Crystal & Space group & System & expt. & Functional & Result \\
\hline
m-zirconia & - & - & a = 5.145, b = 5.208 Å (monoclinic (baddeleyite), on the paper's own axes) & rev-vdW-DF2 & a 5.150 Å; lattice constant b 5.244 Å; c-axis lattice parameter 5.319 Å; lattice angle β 99.34 ° \\
orthorhombic Mg2InPN4 & Pmn2_1 & - & - & r²SCAN & a 6.433 Å; lattice constant b 5.662 Å; c-axis lattice parameter 5.231 Å \\
orthorhombic YRh2B2C & Fmmm & - & - & r²SCAN & a 5.329 Å; lattice constant b 5.333 Å; c-axis lattice parameter 10.34 Å; ρ 7.423 g cm⁻³; mean distance to the closest neighbouring atom 1.917 Å; mean nearest-neighbor distance d_NN(B) 1.494 Å \\
trigonal Sn2SSeTe2 & P3m1 & - & - & rVV10 & a 4.080 Å; c-axis lattice parameter 11.88 Å; ρ 5.853 g cm⁻³; mean distance to the closest neighbouring atom 2.868 Å \\
α-cristobalite silica & P4_12_12 & - & a = 4.97, c = 6.93 Å (α-cristobalite, 298 K), density 2.26 g/cm³ (cristobalite, X-ray density, phase in fly ash sintered at 1200 C, X-ray diffraction) & PBEsol & a 5.047 Å; c-axis lattice parameter 7.037 Å; ρ 2.227 g cm⁻³; mean distance to the closest neighbouring atom 1.620 Å; mean Si–neighbor distance (4 nearest neighbors) 1.620 Å \\
B2 TmZn & - & - & a = 3.516 Å (CsCl type, 298 K) & OFR2 & a 3.461 Å \\
tetragonal Sr2Rh3PtGa4 & P-4m2 & - & - & r²SCAN & a 4.317 Å; c-axis lattice parameter 10.23 Å \\
L10 VIr & P4/mmm & Pb substituting for Ir, 1 in 16 & - & r²SCAN & a 2.741 Å; c-axis lattice parameter 3.698 Å; average bond length at the dopant site (12 nearest neighbors) 2.812 Å; per-atom volume change ΔV/V_0 1.851 % \\
B2 CoAl & Pm-3m & - & a = 2.86 Å & HSE06 & a 2.877 Å \\
tetragonal iron monoboride (FeB) & I4_1/amd & at 10 GPa & FeB (Pnma) at ambient pressure: density 6.706 g/cm³ (X-ray) & PBEsol & a 2.868 Å; c-axis lattice parameter 14.71 Å; ρ 7.318 g cm⁻³; mean distance to the closest neighbouring atom 1.936 Å; ⟨d⟩ from the Fe site to its 7 NNs 2.104 Å \\
MgGeN2 & R-3m & - & MgGeN2 (Pna21): density 4.41 g/cm³ (X-ray density, X-ray powder diffraction) & r²SCAN & a 2.960 Å; c-axis lattice parameter 14.86 Å; ρ 5.518 g cm⁻³; mean distance to the closest neighbouring atom 2.075 Å; minimum distance from Mg to its nearest neighbors 2.190 Å; distance from magnesium to the furthest atom in its first coordination sphere 2.190 Å \\
orthorhombic V2TiMoS8 & Pmm2 & Cd substituting for vanadium (site 2 of 2), 1 in 4 & - & r²SCAN+D3(BJ) & a 3.262 Å; lattice constant b 12.02 Å; c-axis lattice parameter 5.698 Å; average bond length at the dopant site (6 nearest neighbors) 2.583 Å; per-atom volume change ΔV/V_0 4.595 % \\
K2NiO2 & I4/mmm & - & a = 3.953, c = 12.853 Å & HSE06 & a 3.960 Å; c-axis lattice parameter 12.88 Å; ρ 2.777 g cm⁻³; mean distance to the closest neighbouring atom 2.101 Å; shortest interatomic distance 1.689 Å \\
CaMn2NAs & Cmcm & - & - & r²SCAN & a 3.762 Å; lattice constant b 11.66 Å; c-axis lattice parameter 7.258 Å \\
rock-salt LaTe & Fm-3m & - & a = 6.42 Å (NaCl structure, X-ray powder diffraction) & r²SCAN+rVV10 & a 6.462 Å \\
tetragonal Ti2Ni4CdGa & P4/mmm & Ge substituting for Ga, 1 in 4 & - & r²SCAN & a 4.131 Å; c-axis lattice parameter 6.232 Å; average bond length at the dopant site (8 nearest neighbors) 2.474 Å; per-atom volume change ΔV/V_0 0.429 % \\